Simulation summary

formula; space group; system; functional; remark; result; lab value
Mn2CoSi3; Cmmm; uniaxially strained by +4.5% along [100], zero transverse strain; DFT-PBEsol; -; "near-Fermi-level density of states (DOS, window half-width ≈ 0.4 eV) 0.657 states/eV per atom; maximum site-projected spin moment 1.668 μB; tension-positive uniaxial stress 12.78 GPa"; -
(110)-oriented CaLaS2 surface; P4/mmm; thickness t = 17.2 Å; DFT-r2SCAN; -; specific surface energy 0.59 J/m^2; -
CsZn2BO3Cl2; R32; under biaxial strain of -1% in the (0001) plane; DFT-PBEsol; -; wavenumber of the lowest-lying optical phonon at the Brillouin zone centre (negative if imaginary) 34.27 cm-1; -
marokite (CaMn2O4); -; -; r²SCANh; -; "unit-cell parameter a 3.153 angstrom; unit-cell parameter b 9.943 angstrom; lattice parameter c 9.655 angstrom"; a = 3.158, b = 9.992, c = 9.674 Å (orthorhombic postspinel, 300 K, Pbcm setting, powder XRD, on the paper's own axes)
TiSiNbGe3; C2; neutral germanium vacancy defect (Vac_Ge) (next to 6 Ge, 2 Nb, 3 Si and 3 Ti), 36-atom supercell; DFT-r2SCAN; -; near-Fermi-level density of states (DOS, window half-width ≈ 0.4 eV) 0.334 states/eV per atom; -
LiLa2TaO6; P21/c; at 3 GPa; MACE-MPA-0 (machine-learned potential); -; mean atomic volume 12.9 Å³/atom; -
calcium ferrite-type SrSc2O4; -; lithium replacing strontium (Li_Sr); DFT-HSE06; -; "trap level Et − Ev (1+/1-) 0.71 eV; trap depth Ec − Et (1+/1-) 4.44 eV"; -
SrZrSiO5; C2/c; -; DFT-r2SCAN; -; second-order elastic constant C46 22.3 GPa; -
Sr4Sb3AsH4; Cm; -; DFT-PBEsol; -; "transverse acoustic velocity vT in polycrystalline form 1.912 km/s; ΘD (elastic) 219.4 K"; -
Nb3W4Mo; P4mm; -; MACE-MPA-0 (machine-learned potential); -; wavenumber of the lowest-lying optical phonon at the Brillouin zone centre (negative if imaginary) 53.94 cm-1; -
DyNi2Ga3; P6/mmm; -; DFT-r2SCAN; -; "modulus of elasticity in shear 60.7 GPa; modulus of elasticity 157 GPa; negative ratio of transverse to axial strain 0.29; density 8.81 g/cm3; B 126 GPa; A^U 0.10"; -
Ra2MgB6O12; R-3; -; r²SCAN shifted to the HSE06 gap; -; "direct-transition absorption onset at α = 1 × 10⁴ cm⁻¹ 7.35 eV; calculated excess of the optical onset over the energy gap 0.53 eV; direct-transition absorption onset at α = 10 × 10⁴ cm⁻¹ 8.25 eV; α_dir(589 nm) 0.00 per μm; theoretical maximum power conversion efficiency of a 0.5 μm thick solar cell from direct absorption 0.0 %"; -
Sc9In2Ga; P4/mmm; -; DFT-r2SCAN; -; "Sc-3d N(EF) per eV per Sc atom 0.68; In-5s N(EF) per eV per In atom 0.003; In-5p N(EF) per eV per In atom 0.15; Ga-4s N(EF) per eV per Ga atom 0.003; Ga-4p N(EF) per eV per Ga atom 0.16"; -
MgRuAl4; Pmma; -; DFT-r2SCAN; -; "absorption cross section per unit volume of a small sphere in water from 400 to 700 nm 8.9 μm²/μm³; absorption cross section per unit volume of a small sphere in water from 700 to 1350 nm 3.7 μm²/μm³"; -
NbV3O8; Cm; -; r²SCAN+DMFT at 600 K, paramagnetic; -; "largest equal-time local moment ⟨m_z²⟩^(1/2) from dynamical mean-field theory (DMFT) 2.13 μB; largest dynamically screened local magnetic moment along a single axis in the paramagnetic phase (DMFT) 1.88 μB"; -
YCuAu4Zn2; R-3m; -; DFT-r2SCAN; -; formation enthalpy -0.42 eV atom⁻¹; -
SrAgSCl; R-3m; -; r²SCAN+rVV10 shifted to the HSE06 gap; -; "refractive index in the long-wavelength limit 2.10; clamped-ion dielectric permittivity ε(∞) 4.40; optical constant n at 589 nm 2.19; static electronic birefringence 0.031; Δn at 589 nm 0.049; Abbe number Vd 13"; -
tau-boride Zr2Co21B6; -; Co–Zr antisite pair, charge: 0; DFT-r2SCAN; -; site-exchange energy for two neighboring atoms 0.34 eV; -
OsSbS; P21/c; at 600 K; DFT-r2SCAN; -; "intragrain lattice thermal conductivity along a for a grain size of 100 nm 7.9 W/m·K; b-axis lattice thermal conductivity of a single 100 nm grain 6.8 W/m·K; c-axis κph within one 100 nm crystallite 8.0 W/m·K"; -
Mn6AlGe; P4/mmm; -; DFT-r2SCAN; -; "R at λ = 450 nm 46 %; R at λ = 550 nm 52 %; R at λ = 633 nm 54 %; R at λ = 650 nm 54 %"; -
(YxLa1−x)2O3 (x = 0.25); Ia-3; statistically disordered mixed crystal; DFT-r2SCAN; -; formation enthalpy -3.71 eV atom⁻¹; -
CuSb2PtO6; R3; -; WC; doubtful: it includes the strain energy of another functional's geometry; formation enthalpy -0.82 eV atom⁻¹; -
Zr3Rh2IrAl3; P-62m; -; DFT-r2SCAN; -; electronic DOS at the Fermi energy 0.61 per eV per atom; -
Ibam SiSe2(110) on P21/c NdS2(100); -; -; r²SCAN+rVV10; -; "work of separation 0.37 J/m^2; minimum interfacial distance 3.29 angstrom; interface dipole -1.00 eV"; -